First-principles data

| crystal | symmetry | system | experiment | method | result |
|---|---|---|---|---|---|
| tetragonal MnTl2Cl5 | #123 | - | - | r²SCAN+U fit to orders | magnon bandwidth W from a fit to the energies of magnetic configurations 29 meV; Weiss constant from a fit to ordered spin states -223 K; spin-wave velocity (total-energy mapping) 21.3 km/s; mean-field Néel temperature T_N from energy mapping 223 K |
| trigonal Se (elemental selenium) | #152 | - | Se (grey (trigonal), P3121): band gap 1.8 eV | r²SCAN+D3 | calculated band gap 0.0 eV |
| TaSe2 (tantalum(IV) selenide) | - | two-dimensional (2D) nanosheet, two monolayers stacked with a 180° twist, selenium above tantalum | - | PBE+D3(BJ) | N(E) within ~0.2 eV of EF 0.803 states/eV per atom; bilayer binding energy 0.531 J/m² |
| tetragonal MoSiC2 | #115 | - | - | DFT (PBEsol) | lowest optical phonon frequency at Γ (imaginary shown as negative) -47.63 cm⁻¹ |
| trigonal PbSiC2 | #156 | - | - | HSE06@PBE | calculated lowest direct bandgap 1.101 eV |
| monoclinic Cs2AgFeCl6 (caesium silver iron chloride) | #8 | - | Cs2AgFeCl6 (Fm-3m): ordered moment 3.5 μB (for Fe, 1.5 K, neutron powder diffraction) | r²SCAN+U+rVV10 | maximum local moment m_max 3.98 μ_B; net magnetization 0.00 T; modulus of the electron spin polarization P(EF) 100 %; lowest energy among non-FM spin configurations, referenced to FM -57.5 meV per magnetic atom |
| rhombohedral Tl2HfB2O6 | #166 | - | - | r²SCAN+rVV10 | mean atomic volume 14 Å^3/atom |
| orthorhombic AlNiSc3Si4 | #65 | - | - | r2SCAN meta-GGA | E_f -0.7 eV per atom |
| orthorhombic Os2KO6 | #38 | - | - | DFT (PBE) | ρ_calc 6.93 g cm⁻³; E_compound − E_competing phases -47 meV atom⁻¹; E_coh 5.28 eV per atom; electronic DOS g(EF) 0.34 per eV per atom |
| orthorhombic Pt3Hf3Si2 | #63 | - | - | DFT (PBE) | ρ_calc 13.96 g cm⁻³; E_compound − E_competing phases 127 meV atom⁻¹; E_coh 6.59 eV per atom; electronic DOS g(EF) 0.39 per eV per atom |
| rhombohedral CaSrNCl | #160 | gap: G0W0 | - | the Bethe-Salpeter equation (on r²SCAN's bands, from G0W0's gap) | calculated first bright exciton energy (based on the G0W0 gap) 3.24 eV |
| system with formula SiH2I(CH3) | - | - | - | Quantum ESPRESSO (B86bPBE-XDM) | lattice energy of the crystal (UL) 50.1 kJ mol⁻¹; molar specific volume 70.6 cm³/mol |
| tetragonal Au (gold) | #139 | - | Au (Fm-3m): volume 16.96 Å³/atom (diffraction) | DFT (PBEsol) | mean atomic volume 17 Å^3/atom |
| rock-salt strontium monoxide | - | - | bulk modulus 91 GPa | DFT (PBEsol) | B0 94 GPa |
| CaPtSi | P213 | - | - | r2SCAN meta-GGA | net magnetic moment μ 0.0 μB per atom |
| tetragonal VSr2H2O2 | #139 | - | - | r²SCAN linear response, mean field | mean-field Néel temperature T_N from linear-response theory 629 K |
| 2H-tungsten(IV) selenide | - | - | band gap 1.2 eV (2H) | HSE06 hybrid DFT | calculated band gap 1.7 eV |
| tetragonal Ga2BaTe4 | #97 | - | - | r2SCAN meta-GGA | net magnetic moment μ 0.0 μB per atom |
| Ba2ZrSnO6 | P4/mmm | +1% uniaxial strain along [100] | - | WC | hole effective mass (harmonic mean over directions) 1.354 m₀; strain-induced change in total energy 1.172 meV atom⁻¹; uniaxial stress (tension positive) 2.539 GPa |
| LuZrReZn | P4mm | - | - | r²SCAN+rVV10 | ρ_calc 11.34 g cm⁻³; E_coh 5.31 eV per atom; electronic DOS g(EF) 0.74 per eV per atom |
| schiavinatoite (NbBO4) | - | - | density 5.27 g/cm³ (zircon type, X-ray density) | r2SCAN meta-GGA | ρ_calc 5.23 g cm⁻³; E_coh 6.80 eV per atom |
| ordered Hf0.5Zr0.5O2 | #7 | -0.5% (010) biaxial strain | Hf0.5Zr0.5O2 (alloy, Pca21): static permittivity 33.66 (at 100 kHz, 12 nm ALD ferroelectric film between TiN electrodes, annealed at 500 °C, from butterfly-shaped voltage sweep, capacitance-voltage) | DFT (PBEsol) | static dielectric constant 19 |
| monoclinic Hf2GeSi3N8 | #6 | - | - | PET-OMat-S (machine-learned potential) | largest normal-mode wavenumber at the simulation cell's Brillouin-zone center 984.7 cm⁻¹ |
| trigonal PbI2 (plumbous iodide) | #164 | - | PbI2 (2H, P-3m1): electronic permittivity 5.9 (along c) | r2SCAN meta-GGA | electronic contribution to the dielectric constant from r2SCAN 5.57 |